DFT results

We ran r2SCAN+rVV10 on Al2CaSr2Sb4 in C2/m and found that its solar absorptance of an opaque sample is 62 %, its VLT (10 nm film) is 36 %, its hyperbolic window width is 0.00 eV and its absorptive part ε2 of the interband dielectric function averaged from 800 to 2500 nm is 2.3.

When PbNb5 in Cmmm is calculated with r2SCAN meta-GGA, the θD^el is 295.9 K.

We ran r2SCAN meta-GGA on C5H11KO8S in P2_1 and found that its refractive index nb (E ∥ b) is 1.571, its RI for light linearly polarised in the direction θ = 66° (from z), φ = 0° (from x) is 1.591 and its RI for light linearly polarised in the direction θ = 24° (from z), φ = 180° (from x) is 1.599.

When Cu3Ba2NaS5 in C2/m is calculated with r2SCAN meta-GGA, the C46 is 2.1 GPa.

We ran r2SCAN+rVV10 with HSE06 band edges on Fm-3m PbTe (100) on Fm-3m Mg2Sn (110) and found that its Ev(PbTe) - Ev(Mg2Sn) is -1.13 eV and its Ec(PbTe) - Ec(Mg2Sn) is -0.788 eV.

We ran r2SCAN+rVV10 on UPt3Cs2S6 in Fmmm and found that its formation energy from the elements is -1.17 eV atom⁻¹.

When electrons in TiO2(B) in C2/m is calculated with r2SCAN with spin–orbit coupling, the (S²σ/τ)_max at T = 300 K is 9.2 ×10¹⁰ W/(m K² s), the (S²σ/τ)_max at T = 600 K is 22 ×10¹⁰ W/(m K² s) and the (S²σ/τ)_max at T = 900 K is 29 ×10¹⁰ W/(m K² s).

When the In0.625Al0.375P/GaP0.6875Sb0.3125 interface, pseudomorphic on GaAs(001) is calculated with HSE06 with spin–orbit coupling, the Ev(In0.625Al0.375P) - Ev(GaP0.6875Sb0.3125) is -0.768 eV, the calculated band gap of In0.625Al0.375P is 2.185 eV and the calculated band gap of GaP0.6875Sb0.3125 is 1.456 eV.

When ZrMg2O4 in Imma is calculated with DFT (PBEsol), the lowest zone-center optical phonon frequency (negative if imaginary) is 93.31 cm⁻¹, the direction-averaged optical dielectric constant is 3.720, the direction-averaged lattice contribution to the thermal conductivity at 300 K is 13.93 W/m-K, the directionally averaged lattice thermal conductivity at 300 K without isotope scattering is 14.24 W/m-K and the n∞ (orientational average) is 1.929.

We ran r2SCAN meta-GGA on PtHoF7 in P2_1/c (remark: 4f levels left out) and found that its hull distance is 0.0 meV atom⁻¹, its density is 6.62 g/cm³ and its E_form (SOC) is -2.878 eV atom⁻¹.

When the P2_12_12 Pd7Se4 (110)/I4/m Ba2CaWO6 (101) interface is calculated with r2SCAN+rVV10 with HSE06 band edges (remark: this method failed a lab check: a barrier's change between two metals on one substrate), the Schottky barrier height for electrons is 2.11 eV and the Schottky barrier height for holes is 2.13 eV.

We ran r2SCAN meta-GGA on RbGa3Se2O6F6 in P6_3mc and found that its one-dimensional rms displacement of Rb atoms at 298 K is 0.210 Å, its one-dimensional rms displacement of Ga atoms at 298 K is 0.089 Å, its one-dimensional rms displacement of Se atoms at 298 K is 0.093 Å, its one-dimensional rms displacement of O atoms at 298 K is 0.118 Å and its one-dimensional rms displacement of F atoms at 298 K is 0.118 Å.

We ran r2SCAN meta-GGA on AmRa2SbO6 in R-3m and found that its Am local moment is 5.37 μ_B.

We ran r2SCANh on hexagonal MgB2 and found that its volume is 9.5 Å³ per atom. Measurements on it find a volume of 9.68 Å³/atom (diffraction).

When Eu2AlTiO6 in P21/c is calculated with r2SCAN meta-GGA, the avg. Bader vol. (Eu) is 15.2 Å³, the avg. Bader vol. (Al) is 3.1 Å³, the avg. Bader vol. (Ti) is 6.6 Å³ and the avg. Bader vol. (O) is 11.8 Å³.

We ran HSE06 hybrid DFT on C30H26CuN4O4 in P-1 and found that its calculated VBM–CBM gap is 3.75 eV.

We ran r2SCAN with HSE06 band edges on a Sm atom occupying a Cu lattice site in Cu<sub>3</sub>Ga<sub>3</sub>SiSe<sub>8</sub> in P-4 (site 1a at 0 0 0, in the growth that favours it most) (remark: further charges may be stable) and found that its formation energy E_f of the defect with charge +2 for a Fermi level at the top of the valence band is 0.87 eV, its formation energy E_f of the defect with charge +1 for a Fermi level at the top of the valence band is 2.48 eV and its formation energy E_f of the defect with charge 0 for a Fermi level at the top of the valence band is 4.00 eV.

When AlCu4Ca2Ge3 in P-4m2 is calculated with r2SCAN meta-GGA, the average Bader charge of Ca is 1.39 e, the average Bader charge of Cu is -0.57 e, the average Bader charge of Al is 1.33 e and the average Bader charge of Ge is -0.61 e.

When Mo2GaNaO8 in C2/c is calculated with r2SCAN meta-GGA, the calculated smallest direct band-gap energy Eg,dir is 4.23 eV.

We ran DFT-LDA on Al7Cu24Sb in Pm-3m and found that its shear modulus μ is 54 GPa and its Young's modulus is 145 GPa.

We ran r2SCAN meta-GGA on Zn4Ir in I4/m and found that its Ir 5d projected DOS at the Fermi level (states/eV per Ir atom) is 0.54 and its Zn 3d projected DOS at the Fermi level (states/eV per Zn atom) is 0.008.

We ran r2SCAN meta-GGA on AgHf2N in Cmcm and found that its hyperbolic window width is 0.00 eV and its absorptive part ε2 of the interband dielectric function averaged from 800 to 2500 nm is 32.

We ran r2SCAN meta-GGA on Be2ZnS3 in Fdd2 (temp. 600 K) and found that its median phonon MFP for thermal transport is 120 nm, its median heat-carrier speed is 3.7 km/s and its thermal-conductivity-weighted median phonon lifetime is 26 ps.

We ran r2SCAN meta-GGA on MgCu2SiSe2S2 in Fmm2 and found that its C11 is 123 GPa, its C12 is 43.3 GPa, its C13 is 62.6 GPa, its C22 is 124 GPa, its C23 is 56.0 GPa and its C33 is 91.5 GPa.

We ran r2SCAN meta-GGA on ZnRhNiHf in I-4m2 and found that its average Bader charge of Hf is 1.64 e, its average Bader charge of Ni is -0.56 e, its average Bader charge of Rh is -1.15 e and its average Bader charge of Zn is 0.07 e.

When AlWS4 in Cmmm is calculated with DFT (PBEsol), the lattice parameter along the a axis is 7.893 Å, the cell length b is 8.334 Å, the c is 3.391 Å, the density is 5.048 g/cm³, the average nearest-neighbour interatomic distance is 2.345 Å and the shortest S nearest-neighbour distance is 2.310 Å.

When tavorite LiFe(SO4)F in P-1 is calculated with r2SCAN+U, the rms displacement of F along the a axis at 298 K is 0.120 Å, the rms displacement of F along the b axis at 298 K is 0.116 Å and the root-mean-square displacement of fluorine along the c axis at 298 K is 0.102 Å.

When Ag3GeSe2S2 in C2 (temp. 300 K) is calculated with r2SCAN meta-GGA (remark: metallic, and in good metals electrons carry most of the heat; the lattice part leaves out scattering by electrons, so may be too high), the κL is 0.71 W/m-K, the lattice thermal conductivity κl in the absence of isotopic disorder is 0.71 W/m-K, the lattice thermal conductivity including grain-boundary scattering (100 nm grains) is 0.54 W/m-K, the lattice contribution to the thermal diffusivity is 0.43 mm²/s, the constant-volume heat capacity is 1.63 MJ/(m³ K) and the Cv-weighted anharmonic phonon linewidth as % of frequency is 5.7.

We ran r2SCAN meta-GGA on YAlB4 in P4/mmm and found that its net magnetization is 0.00 Bohr magnetons per atom.

When RbTa(AsO4)2 in C2/m is calculated with r2SCAN with spin–orbit coupling, the VB spin splitting is 0.00 meV, the valence-band spin-splitting coefficient α is 0.00 eV Å, the magnitude of the conduction-band spin splitting is 0.00 meV and the k-linear conduction-band spin-splitting coefficient is 0.00 eV Å.

We ran r2SCAN and HSE06 on MnZn2MgS4 in I-42m and found that its largest thickness-shear coupling k² is 1.8 %, its largest thin-film piezoelectric coefficient e31,f is 0.21 C m⁻² and its highest piezoelectric harvester figure of merit is 0.68 GPa.

We ran r2SCAN meta-GGA on Ti2YGe2 in I4/mmm and found that its calculated VBM–CBM gap is 0.00 eV.